Calculated properties

Bi₆PuO₁₂ (No. 148), pH: 7 by a Pourbaix diagram (r2SCAN, with tabulated energies of ions and oxides) => aqueous decomposition free energy ΔG_pbx at 1.23 V and pH 7 0.03 eV atom⁻¹, mole fraction of constituent elements other than O and H leached or evolved as gas at 1.23 V, pH 7 0.00 %, Pilling–Bedworth ratio for the O-containing solids formed at pH 7 and 1.23 V 1.0